Computed values

As measured, MnO2 (P42/mnm) has a volume of 9.24 Å³/atom (diffraction). r2SCAN+U predicts that lambda-MnO2 has a cell volume per atom of 11 Å3/atom.
TM gives a neutral Se-on-Te antisite (site 4 of 4) in MgZn5Se2Te4 (P3m1) (36-atom cell) a calculated width of the largest electronic gap close to EF of 1.002 eV and a calculated energy separation between the highest filled and lowest empty states of 1.002 eV.
r2SCAN meta-GGA predicts that Pd5Zr4Sc (P4/mmm, #123) has a net magnetic moment μ of 0.0 Bohr magnetons per atom.
r2SCAN+rVV10 gives UPb2S4I (C2/m, #12) an electron mass parallel to the a-axis of 4.8 m_0 and a b-axis electron effective mass of 13 m_0.
r2SCAN with spin–orbit coupling predicts that electrons in GeAs2Te4 (R-3m, #166) (remark: The undoped crystal's own electrons and holes change the coefficient by 10 μV/K or more up to 10¹⁸ per cm³ at 300 K, up to 10¹⁹ at 600 K and up to 10²⁰ at 900 K, and the second set's often at heavier doping and lower temperature too. Those values hang on the gap, and on giving electrons and holes the same relaxation time. r2SCAN usually makes a gap too narrow. HSE06 gives these bands a gap of 0.31 eV) has a S at carrier concentration 1e+20 cm⁻³ and T = 600 K of -186 uV/K and a S at carrier concentration 1e+21 cm⁻³ and T = 600 K of -108 uV/K.
r2SCAN+U gives Fe3SnV2P6O24 (P1, #1) a Fermi-level spin polarization of -100 %.
rev-vdW-DF2 predicts that Sn4Fe5Si (P4/mmm, #123) has a density of states within about 0.2 eV of the Fermi energy of 0.586 states/eV per atom, a spin polarization near EF of 15.52 % and a highest spin magnetic moment among all atomic sites of 0.184 μ_B.
r2SCAN+U gives V2Gd5O12 (C2, #5) an energy above the convex hull of 8 meV atom⁻¹ and a theoretical density of 7.10 g/cc.
r2SCAN+rVV10 gives MoCu2Se4 (P-42m, #111) (T = 600 K) a lattice thermal conductivity along the a axis of 3.1 W/m·K, a κph ∥ b of 3.1 W/m·K and a c-axis lattice thermal conductivity of 0.58 W/m·K.
r2SCAN meta-GGA predicts that Pt3RhY2Si4 (P-4m2, #115) has an imaginary part of the interband dielectric function at 0.5 eV of 33, an imaginary part of the interband dielectric function at 0.75 eV of 20, an imaginary part of the interband dielectric function at 1 eV of 21, an imaginary part of the interband dielectric function at 1.25 eV of 21, an imaginary part of the interband dielectric function at 1.5 eV of 19 and an imaginary part of the interband dielectric function at 2 eV of 12.
r2SCAN+U predicts that CrNa2F5 (C2/c, #15) has a NN Cr–F separation of 1.89 angstrom and a NN Na–F separation of 2.20 angstrom.
r2SCAN with spin–orbit coupling gives Al5C3N (P6_3/mmc, #194) an undoped a-axis Seebeck coefficient at 900 K of -708 uV/K.
r2SCAN+U predicts that CsK2CeBr6 (P21/c) has a μ0M of 0.028 T.
r2SCAN meta-GGA predicts that VHfSi (I4/mmm, #139) has a D(EF) with spin-orbit interaction of 0.41 per eV per atom and a binding energy per atom relative to free atoms (SOC included) of 5.87 eV atom⁻¹.
r2SCAN meta-GGA predicts that Zn3Pd5 (Cmmm, #65) has an average interband contribution to Im(ε) in the 800–2500 nm range of 30.
vdW-DF2 gives CdBaOPo (P6_3mc, #186) a ΔEf of -1.7 eV atom⁻¹.
r2SCAN meta-GGA predicts that AuRhNiSc (Pmmm, #47) has an ε′(633 nm) of 12 and an absorptive part ε2 of the complex permittivity for 633 nm light of 38.
r2SCAN meta-GGA predicts that the (0001) surface of Ba2CdB6O12 (R-3) (ending in Ba over 3 O) has a filled surface-state level above Ev of 0.14 eV and a half the trace of the surface stress tensor (tensile positive) of -0.3 N/m.
DFT-LDA predicts that Pb4K3CsO6 (R3, #146) has a ΔEf of -1.5 eV atom⁻¹.
HSE06 hybrid DFT gives AmCuCs2Cl6 (Fm-3m, #225) a calculated bandgap energy of 1.2 eV.
HSE06 hybrid DFT predicts that CdMgRbCsSb2 (Pm, #6) (2/2 SL) has a cell volume per atom of 36 Å3/atom.
rev-vdW-DF2 predicts that ZrMoTeSeS2 (P-3m1) has a theoretical density of 5.60 g/cc, an energy relative to competing phases of 46 meV atom⁻¹ and a DOS at the Fermi level of 0.10 per eV per atom.
r2SCAN meta-GGA predicts that CuRhMgSr (R3m, #160) has an elastic modulus c11 of 111 GPa, an elastic modulus c12 of 49.4 GPa, an elastic modulus c13 of 18.3 GPa, an elastic modulus c33 of 78.1 GPa, an elastic modulus c44 of 15.3 GPa and an elastic modulus c14 of -1.2 GPa.
r2SCAN meta-GGA gives K2TeO2F4 (I4/m) a NN Te–O separation of 1.81 angstrom, a NN Te–F separation of 1.94 angstrom and a NN K–F separation of 2.82 angstrom.
r2SCAN+U gives CoNiSr2O6 (I4/mmm, #139) a NN Co–O separation of 1.81 angstrom, a NN Ni–O separation of 1.92 angstrom and a NN Sr–O separation of 2.69 angstrom.
r2SCAN+rVV10 gives a CuAu3(100)/Ba4As2O(001) stack a shortest nearest-neighbor distance across the interface of 2.27 angstrom and an interface dipole potential step ΔV of 2.02 eV.
r2SCAN meta-GGA gives Fe9W2Nb (R-3m, #166) a D(EF) with spin-orbit interaction of 0.86 per eV per atom and a binding energy per atom relative to free atoms (SOC included) of 5.07 eV atom⁻¹.
r2SCAN meta-GGA predicts that ZnV12Ge3 (Pmmm, #47) has a plasma frequency of 1.84 eV, a √⟨v_F²⟩ of 1.32 ×10⁵ m/s, a ρ0λ product of 21.1 ×10⁻¹⁶ Ω m², a minimum plasma frequency of 1.67 eV, a plasma frequency along the direction where it is highest of 2.05 eV and a resistivity–mean free path product along the best axis of 18.0 ×10⁻¹⁶ Ω m².
HSE06 hybrid DFT predicts that InCd2CuS4 (I-42m, #121) has a calculated min. direct gap of 1.46 eV.
r2SCAN+rVV10 gives P4S6 (P2_1/m, #11) a ⟨q_Bader⟩(P) of 1.01 e and a ⟨q_Bader⟩(S) of -0.68 e.
DD-RSH-CAM predicts that SnThS3 (P2_1/m, #11) has a calculated direct band gap of 1.618 eV.
r2SCAN meta-GGA predicts that shimazakiite-4O (Ca2B2O5) has a Fröhlich polaron constant α of conduction electrons of 2.52, an Eb (electron polaron) of 173 meV, a polaronic electron mass of 0.91 m_0 and an effective longitudinal optical phonon frequency of 66 meV.